crystal & symmetry & method & V/N [A^3/atom] & experiment \\
\hline
BiNbO₄ & I4₁/a, #88 & HSE06 hybrid DFT & 13.4 & BiNbO4 (P-1): volume = 13.55 Å³/atom (diffraction) \\
MgZn2-type ScFe₂ & - & r2SCAN meta-GGA & 14.6 & ScFe2 (Fd-3m): volume = 14.53 Å³/atom (diffraction) \\
Ge3C & Imm2 & PET-OMat-S (machine-learned potential) & 18.0 & - \\
NbPd2Sn & Fm-3m & WC & 16.8 & - \\
PtPd₃Fe₄ & I4/mmm, #139 & EAM (force field) & 13.2 & - \\
BiGaAlSe₄ & P4/nnc, #126 & r2SCAN+rVV10 & 27.0 & - \\
AuAl & P2₁/m, #11 & DFT-LDA & 16.6 & - \\
Na14Mg2Te9 & P-3 & r2SCAN+rVV10 & 32.9 & - \\
Sr₂AgAu₃Zn₄ & P4̄m2, #115 & r2SCAN meta-GGA & 21.3 & - \\
Mg2Rh3Bi & P-3m1 & r2SCAN meta-GGA & 16.0 & - \\
CuGa₃As₂Se₂ & P4̄m2, #115 & r2SCANh & 22.2 & - \\
LiIr & P6̄m2, #187 & DFT (PBEsol) & 13.1 & volume = 13.36 Å³/atom (diffraction) \\
ScPdGa & P-6m2 & WC & 16.9 & - \\
CdSeF₆ & R3̄, #148 & r2SCAN meta-GGA & 14.5 & - \\
CsIF & I4/mmm & DFT (PBEsol) & 33.2 & - \\
CaAu3Al2 & P6/mmm & PET-OMAD-S (machine-learned potential) & 19.1 & - \\